Simulation summary

r²SCAN, of the electrons alone, at long wavelengths run on monoclinic CsGeClF2 (P2_1/m, #11) finished: refractive index anisotropy (Δn) = 0.281, refractive index = 1.662
r²SCAN, of the electrons alone, at long wavelengths run on tetragonal ZnC4O4 (I-4, #82) finished: refractive index anisotropy (Δn) = 0.538, refractive index = 1.873
r²SCAN, of the electrons alone, at long wavelengths run on cubic InTlS2 (Fd-3m, #227) finished: refractive index anisotropy (Δn) = 0.000, refractive index = 3.341 [measured: InTlS2 (C2/c): refractive index 2.56 (in the basal plane, 300 K, Wemple-DiDomenico fit to the index from reflection and transmission)]
r²SCAN, of the electrons alone, at long wavelengths run on tetragonal InCuGeS4 (I-4, #82) finished: refractive index anisotropy (Δn) = 0.083, refractive index = 2.668